Calculated properties

VTaCP (P-6m2) by SevenNet-0 (machine-learned potential) => softest optical mode frequency at q = 0 (negative if unstable) -94.47 cm^-1
KSnAs (R3m, No. 160) by HSE06+D3 => cell volume per atom 29.8 Å^3/atom [expt.: KSnAs (P63mc): volume = 31.13 Å³/atom (diffraction)]